tetragonal Fe4Pd5 [#139] by r²SCAN => largest atomic moment 3.29 μB, magnetisation 1.34 T, size of the spin polarisation at Fermi level 72 %, lead of parallel spins over the best other order 32 meV per magnetic atom
rutile-type manganous fluoride by r²SCAN => largest atomic moment 4.22 μB, magnetisation 0.00 T, lead of parallel spins over the best other order -32 meV per magnetic atom [measured: ordered moment = 5 μB (rutile, for Mn)]
tetragonal TaMoO4 [#109] by HSE06 => largest atomic moment 1.61 μB, magnetisation 0.00 T, lead of parallel spins over the best other order -36 meV per magnetic atom
hexagonal La5Ge3 [#193] by r²SCAN (remark: the magnetic order is undecided) => largest atomic moment 0.15 μB, magnetisation 0.07 T, size of the spin polarisation at Fermi level 27 %
tetragonal SrMnSb2 [#129] by r²SCAN => largest atomic moment 4.16 μB, magnetisation 0.00 T, size of the spin polarisation at Fermi level 0.00 %, lead of parallel spins over the best other order -316 meV per magnetic atom [measured: SrMnSb2 (orthorhombic Pnma): ordered moment = 3.8 μB (for Mn, neutron diffraction)]
Mn2VGa [P4/mmm] by r²SCAN => largest atomic moment 3.30 μB, magnetisation 0.84 T, size of the spin polarisation at Fermi level 66 % [measured: Mn2VGa (Fm-3m): ordered moment = 1.28 μB (for Mn, with roughly 8% anti-site disorder, at 6 K, by neutron diffraction), saturation moment per atom = 0.45 μB (polycrystal, 5 K, SQUID VSM magnetisation)]
orthorhombic LuFe2GeC [#63] by r²SCAN => largest atomic moment 1.90 μB, magnetisation 0.00 T, size of the spin polarisation at Fermi level 0.00 %, lead of parallel spins over the best other order -165 meV per magnetic atom
cubic Cr3Te5 [#221] by SCAN => largest atomic moment 4.01 μB, magnetisation 0.69 T, size of the spin polarisation at Fermi level 66 %, lead of parallel spins over the best other order 23 meV per magnetic atom
orthorhombic vanadium(IV) oxide (VO2) [#29] by r2SCAN+U => largest atomic moment 0.84 μB, magnetisation 0.40 T
Mn2AlO2F3 [Pnma] by r2SCAN+U => largest atomic moment 4.20 μB, magnetisation 0.00 T, lead of parallel spins over the best other order -24 meV per magnetic atom
rhombohedral Ca3CoRhO6 [#167] by r²SCAN (remark: the magnetic order is undecided) => largest atomic moment 2.72 μB, magnetisation 0.36 T, lead of parallel spins over the best other order -2 meV per magnetic atom [measured: ordered moment = 3.7 μB (for Co, along c, ordered trigonal prismatic Co site, neutron diffraction), saturation moment per atom = 0.3636 μB (in a saturating field, field-induced saturation magnetisation)]
BiRuO5 [P21] by r2SCAN+rVV10 => largest atomic moment 0.37 μB, magnetisation 0.00 T, lead of parallel spins over the best other order -1 meV per magnetic atom
tetragonal Mn2IrPd2Zn [#123] by r²SCAN => largest atomic moment 3.93 μB, magnetisation 0.05 T, size of the spin polarisation at Fermi level 11 %, lead of parallel spins over the best other order -200 meV per magnetic atom
Sr4HfV3O12 [Im-3m] by r2SCAN+U => largest atomic moment 0.81 μB, magnetisation 0.15 T, lead of parallel spins over the best other order 16 meV per magnetic atom
Sc2Fe3Ir [P63/mmc] by r²SCAN => largest atomic moment 2.70 μB, magnetisation 0.82 T, size of the spin polarisation at Fermi level 10 %, lead of parallel spins over the best other order 52 meV per magnetic atom
orthorhombic TiGeRuO6 [#31] by r²SCAN => largest atomic moment 1.06 μB, magnetisation 0.00 T, lead of parallel spins over the best other order -70 meV per magnetic atom